Computed values

* HfTaW4C4 in P2/m, #10: SG4 density of states within about 0.4 eV of the Fermi level 0.418 states/eV per atom, energy of mixing from HfW2C2 and TaW2C2 in the R-3m structure -3.942 meV/atom
* ordered La4As2.5P0.5 in I-4, #82: optB88-vdW density of states within about 0.4 eV of the Fermi level 0.821 states/eV per atom
* Hf3Zr3TiN8 in R-3m, neutral C interstitial, 60-atom cell: r2SCAN+SOC density of states within about 0.4 eV of the Fermi level 0.197 states/eV per atom
* ThBi in Imma, #74: HSEsol+SOC density of states within about 0.4 eV of the Fermi level 0.792 states/eV per atom
* SrScSb in I4/mmm, #139, neutral missing Sb atom, supercell size: 30 atoms: MS-PBEl density of states within about 0.4 eV of the Fermi level 1.100 states/eV per atom
* Al3B4N6As in R3m, #160: r²SCAN density of states within about 0.4 eV of the Fermi level 0.051 states/eV per atom
* Ti3Rh2In3 in P-62m, Ta substituting for Ti, 1 in 9: HSE density of states within about 0.4 eV of the Fermi level 0.376 states/eV per atom
* IrCuIn4 in Fmmm, #69, Ni-on-Cu substitution, 1 out of 4: HSE density of states within about 0.4 eV of the Fermi level 0.391 states/eV per atom
* CoNiPt2Se8 in P1, #1: r2SCAN+rVV10 density of states within about 0.4 eV of the Fermi level 0.262 states/eV per atom, energy of mixing from CoPtSe4 and NiPtSe4 in the P1 structure -7.969 meV/atom
* WZn6 in Fm-3m, #225, Cr-on-W substitution, 1 out of 4: HISS (remark: doubtful) density of states within about 0.4 eV of the Fermi level 0.216 states/eV per atom, net spin moment of the cell 2.38 μB
* AlIn5N5As in P-6m2, #187: r2SCAN+D3(BJ) density of states within about 0.4 eV of the Fermi level 0.132 states/eV per atom
* La2AgZn4Ge3 in P-4m2, #115, neutral missing Zn atom (site 1 of 3), supercell size: 30 atoms: r²SCAN density of states within about 0.4 eV of the Fermi level 0.309 states/eV per atom
* Ca2Zn3InGa4 in P-4m2, #115, neutral Ga on the Zn site (8-fold site), supercell size: 30 atoms: DFT-LDA density of states within about 0.4 eV of the Fermi level 0.288 states/eV per atom
* Rh4Ni in I4/m, neutral Rh vacancy, 30-atom cell: BEEF-vdW density of states within about 0.4 eV of the Fermi level 1.600 states/eV per atom
* NbMn8Fe3 in P3m1: r²SCAN (remark: doubtful: it relaxed to a cell whose proportions differ from the given one's by over 8%) density of states within about 0.4 eV of the Fermi level 0.754 states/eV per atom, spin polarisation near the Fermi level -21.01 %, largest spin moment on one atom 3.184 μB
* Cd3Sn3BiAs2Sb3 in Cm: GGA-PBEsol density of states within about 0.4 eV of the Fermi level 0.179 states/eV per atom, shear modulus (Hill average) 14.27 GPa, Young's modulus (Hill average) 38.48 GPa, highest zone-centre vibration of the computed cell 222.5 cm⁻¹, energy of mixing from CdSnAsSb and CdSnBiSb in the R3m structure -3.227 meV/atom, Poisson's ratio (Hill average) 0.349
* monoclinic wolframite-type CuWO4: vdW-DF-cx (remark: not the ground state; doubtful: the run may have ended in a false, metastable or unconverged electronic or spin state) density of states within about 0.4 eV of the Fermi level 0.446 states/eV per atom, largest spin moment on one atom 0.000 μB; vs experimental value: CuWO4 (P-1): ordered moment 0.67 μB (for Cu)
* CrRu2Pb in R-3m, #166: optB86b-vdW density of states within about 0.4 eV of the Fermi level 0.533 states/eV per atom, largest spin moment on one atom 2.426 μB
* In3AsSb2 in P1, #1, Ge-on-In substitution (next to 3 As, 2 In and 1 Sb), 1 out of 18: SOGGA density of states within about 0.4 eV of the Fermi level 0.368 states/eV per atom
* orthorhombic WP2, Li-on-W substitution, 1 out of 12: N12 density of states within about 0.4 eV of the Fermi level 0.236 states/eV per atom
* Sr3Fe2O4I2 in I4/mmm, #139: HSEsol (remark: doubtful: the run may have ended in a false, metastable or unconverged electronic or spin state) density of states within about 0.4 eV of the Fermi level 0.078 states/eV per atom, spin polarisation near the Fermi level -99.97 %
* Sr2TiPd3As4 in P-4m2, #115, neutral Ti on the Pd site (5-fold site), supercell size: 40 atoms: r2SCAN+rVV10 density of states within about 0.4 eV of the Fermi level 0.499 states/eV per atom
* ZrWCr4 in Pmma, #51: r²SCAN density of states within about 0.4 eV of the Fermi level 0.972 states/eV per atom
* Heusler MnCo2Sn, Cr-on-Sn substitution, 1 out of 8: GGA-PBEsol density of states within about 0.4 eV of the Fermi level 0.498 states/eV per atom, spin polarisation near the Fermi level 56.56 %, net spin moment of the cell 42 μB, largest spin moment on one atom 3.313 μB
* Zr6O3N in R3, #146: BLYP density of states within about 0.4 eV of the Fermi level 0.422 states/eV per atom
* hexagonal WC in P-6m2: mBEEF density of states within about 0.4 eV of the Fermi level 0.156 states/eV per atom
* Ti3MoGe2 in P2/m, #10: GGA-PBEsol density of states within about 0.4 eV of the Fermi level 0.687 states/eV per atom
* Ir2Ga in P2/m, neutral H interstitial, 24-atom cell: rev-vdW-DF2 density of states within about 0.4 eV of the Fermi level 0.522 states/eV per atom
* La4BiAs2Te in P2/m, #10: HSE density of states within about 0.4 eV of the Fermi level 0.275 states/eV per atom
* TaMoTe4, ultrathin sheet: GGA-PBEsol density of states within about 0.4 eV of the Fermi level 0.377 states/eV per atom
* NaAuF2 in P21/m, #11: optB86b-vdW density of states within about 0.4 eV of the Fermi level 0.288 states/eV per atom
* LiBa5Nb4O15 in R-3m, #166, neutral missing O atom (site 3 of 3), supercell size: 25 atoms: r²SCAN density of states within about 0.4 eV of the Fermi level 0.212 states/eV per atom